| formula | space group | system | theory | remark | result | experiment |
|---|---|---|---|---|---|---|
| SiNO glass (atomic ratio Si:N:O = 36.4:18.2:45.5) | - | Ga_{Si} defect, ⟨…⟩ over sites | hybrid DFT (HSE06) | this method missed its lab check in oxides; a learned potential made the glass; HSE06 spreads holes too much in silica; only 1 of 6 sites gave a value | vertical level above valence band (charge 0 to -1) 2.16 eV; vertical level below conduction band (charge 0 to -1) 3.79 eV | - |
| W2C(111) (ζ-Fe2N type)–Pd(001) interface | - | - | r²SCAN+rVV10 | - | work of separation 4.12 J/m²; work of adhesion (at most twice the metal's surface energy) 4.12 J/m²; contact angle 14.9 degrees; spacing 1.47 Å | - |
| monoclinic SOF2 | Cm | (100) facet | r²SCAN+rVV10 | perhaps lowered by a distortion | surface energy 0.13 J/m2 | - |
| orthorhombic PaAg2Cs2Te4 | C222 | - | r²SCAN+rVV10 | - | formation energy -0.82 eV/atom | - |
| P41212 SiO2(100) on I4/mmm Li2CN2(101) | - | - | r²SCAN+rVV10 | - | shortest distance across 1.72 Å | - |
| RhSi/ZnS(001) Schottky junction | - | - | DFT (r2SCAN) | - | interface energy 1.67 J/m² | - |
| monoclinic CrPTeS3 | C2/m | - | r²SCAN+rVV10 | - | hole density of states mass 0.97 m_e; effective density of valence states at 300 K 2.4e+19 per cm³; distance to the next valence band of its spin 0.13 eV | - |
| tetragonal In2Sr2BaO6 | I4mm | - | DFT (r2SCAN) | - | mean Bader basin volume (Ba) 23.7 Å³; mean Bader basin volume (Sr) 17.3 Å³; mean Bader basin volume (In) 12.9 Å³; mean Bader basin volume (O) 15.6 Å³ | - |
| trigonal Np2NiK3O9 | P-3m1 | - | r²SCAN+U | - | volume 14.0 Å³/atom | - |
| orthorhombic Ti3HfSe | Pnma | - | DFT (r2SCAN) | - | states at the Fermi level 0.78 per eV per atom | - |
| monoclinic CuLaO3 | P2_1/c | (001) facet, thickness t = 12.5 Å | DFT-PBEsol | - | surface electron affinity 4.00 eV | - |
| tetragonal Hg2ZrMg | P4/mmm | - | DFT (r2SCAN) | - | states at the Fermi level per eV per atom of its element (Zr 4d) 1.36; states at the Fermi level per eV per atom of its element (Hg 5d) 0.025 | - |
| NbIrIn | P-62m | - | vdW-DF-C09 | doubtful: it includes the strain energy of another functional's geometry | formation energy -0.26 eV/atom | - |
| trigonal P2Se3 | P-3m1 | at the lattice parameters of As2Se3 | HSE12s | - | calculated smallest direct gap 0.840 eV | - |
| hexagonal NiLaSb | P-6m2 | - | DFT (r2SCAN) | - | formation energy -0.95 eV/atom | - |
| tetragonal K3SeO4F | I4/mcm | Sm_{K} defect, 8h site at (0.19, 0.69, 0) | r²SCAN with HSE06 band edges | further charges may be stable | zero phonon line (hole capture at charge 0) 3.75 eV; relaxation energy (hole capture at charge 0) 1.45 eV; mean phonon energy (hole capture at charge 0) 49 meV; lower bound on the Huang Rhys factor (hole capture at charge 0) 29.8; classical barrier to nonradiative capture (hole capture at charge 0) 0.91 eV; emission peak if radiative (hole capture at charge 0) 2.30 eV | - |
| orthorhombic CdBaO2 | Pnma | - | DFT (r2SCAN) | - | electron Frohlich coupling 1.48; electron polaron binding 78 meV; electron polaron mass 0.43 m_e; hole Frohlich coupling 3.79; hole polaron binding 207 meV | - |
| orthorhombic SiO2 | P2_12_12_1 | - | hybrid DFT (HSE06) | - | calculated smallest direct gap 7.527 eV | SiO2 (P42/mnm): optical gap = 8.75 eV (single crystal, 290 K, optical absorption threshold) |
| orthorhombic BiSr2RbO5 | Immm | - | DFT (r2SCAN) | - | volume 17.2 Å³/atom | - |
| monoclinic Ti2CoTe4 | C2/m | - | DFT (r2SCAN) | - | nearest neighbours (Ti–Te) 2.70 Å; nearest neighbours (Co–Te) 2.71 Å | - |
| rhombohedral NbSeSH | R3m | SL with (m, n) = (1, 1) | DFT (LDA) | - | hole mass (harmonic mean over directions) 1.063 m_e | - |
| monoclinic Cu4Gd4Rb2S9 | C2/m | - | DFT (r2SCAN) | - | elastic constant (C46) -0.1 GPa | - |
| orthorhombic ZnFe2La6 | Immm | - | DFT (r2SCAN) | - | electrons per atom (filled shells, La 5d) 2.4; band centre from the Fermi level (filled shells, La 5d) -1.27 eV; electrons per atom (filled shells, La 4f) 0.1; band centre from the Fermi level (filled shells, La 4f) -0.90 eV; electrons per atom (filled shells, Fe 3d) 6.7; band centre from the Fermi level (filled shells, Fe 3d) -2.34 eV | - |
| monoclinic PdBa2Br6 | P2_1/c | - | r²SCAN+rVV10 | - | distance to the next valence band 0.00 eV | - |